At the HSE06+D3 level, monoclinic bismuth iron molybdate (remark: D3 may have made this false) shows a heat of formation of -1.67 eV per atom.
According to DFT-r2SCAN, the (100) cubic perovskite strontium germanate surface (outermost layer SrO, subsurface GeO2, from the bulk band edges) has a surface ionization potential (IP) of 3.52 eV.
At the DFT-r2SCAN level, V5RhSi2 [P-4m2] shows a B0 of 223 GPa.
At the DFT-PBEsol level, Be2Si2P3Sb [C2] shows a heat of formation of -0.23 eV per atom.
Experiment gives Sr2MnMoO6 (P21/c) a volume of 12.81 Å³/atom (diffraction). At the DFT-r2SCAN level, Sr2MnMoO6 [P2_1/c] shows a cell volume per atom of 12.7 Å³ per atom.
At the MACE-MPA-0 (machine-learned potential) level, ordered Ge0.75Sn0.25Te [R-3m] shows a frequency of the lowest Γ-point optical mode (negative values denote imaginary frequencies) of -52.68 cm^-1.
According to DFT-r2SCAN, Sc2(SeO3)3·3H2O [R3c] (remark: signs depend on the cell's orientation) has a piezoelectric polarisation per unit strain, e15 of 0.10 C/m2, a piezoelectric polarisation per unit strain, e22 of -0.18 C/m2, a piezoelectric polarisation per unit strain, e31 of 0.22 C/m2 and a piezoelectric polarisation per unit strain, e33 of 0.71 C/m2.
At the DFT-r2SCAN level, CuAu2Ga2 [Cmc2_1] shows a spectral width of the indefinite-permittivity range of 0.00 eV and an average imaginary part of the interband relative permittivity (800–2500 nm) of 56.
At the DFT-r2SCAN level, LaY4Mg5 [P4/mmm] shows a B0 of 41 GPa.
According to r²SCAN+rVV10, Mg4Hg3S6Se [R3m] (at 1 GPa) has a cell volume per atom of 23.9 Å³ per atom.
According to r²SCAN+U, NaMnP2O7 [P2_1] has a site-resolved magnetic moment (Mn) of 3.39 μ_B.
At the DFT-r2SCAN level, CaCoZn2Ga [P4/mmm] shows an interband ε2 at 3 eV of 18 and an interband ε2 at 5 eV of 6.6.
According to DFT-r2SCAN, Sr3Pt5Al6 [Pmmn] has a cell volume per atom of 20.6 Å³ per atom.
At the DFT-r2SCAN level, LiEu2AlSi2 [Ibam] shows a site-resolved magnetic moment (Eu) of 6.83 μ_B and a site-resolved magnetic moment (Si) of -0.09 μ_B.
At the r²SCAN+rVV10 level, Tl3NdBi2S6 [C2/m] (remark: 4f levels left out) shows a calculated smallest direct gap of 1.65 eV.
According to DFT-r2SCAN, AgCoIO6 [C2] has a separation of the two highest valence bands in the VBM spin channel of 0.00 eV.
At the DFT-r2SCAN level, Pd3Pt3B2 [Cmcm] shows a DOS at the Fermi level of 0.41 per eV per atom.
At the DFT-r2SCAN level, rhombohedral NaAsF6 [R-3] shows a dimensionless Fröhlich coupling strength for electrons of 4.36, an electron polaron binding energy of 228 meV, a polaron effective mass m*p (electron) of 2.8 m_e, an αh of 21.8 and an average longitudinal optical (LO) phonon energy of 49 meV.
At the DFT-r2SCAN level, Co4Zn [I4/m] shows a frequency of the lowest Γ-point optical mode (negative values denote imaginary frequencies) of 189.0 cm^-1.
According to DFT-HSE06, Zr4Ru7P6 [Im-3m] has a calculated energy band gap of 0.00 eV.
At the r²SCAN+rVV10 level, NbZrSnSe6 [R3] shows a frequency of the lowest Γ-point optical mode (negative values denote imaginary frequencies) of 47.26 cm^-1.
According to r²SCAN with HSE06 band edges, O-site N in Ba7Zr(BO3)6 [R-3] (on the 18f position with (x, y, z) = (0.04, 0.15, 0.38)) has a (+1/0) level relative to the valence band maximum of 0.73 eV, a (+1/0) level's depth below the conduction band minimum of 5.01 eV, a (0/-1) level relative to the valence band maximum of 2.13 eV and a (0/-1) level's depth below the conduction band minimum of 3.62 eV.
At the r²SCAN+U level, SrVO3 [P2_1/m] (at 600 kelvin) shows a phonon thermal conductivity along the a axis of 2.3 W/m-K, a phonon thermal conductivity along b of 3.4 W/m-K and a κL,c of 1.7 W/m-K.
According to r²SCAN+rVV10, Zn3Te2Se [Cc] has a heat of formation of -0.62 eV per atom.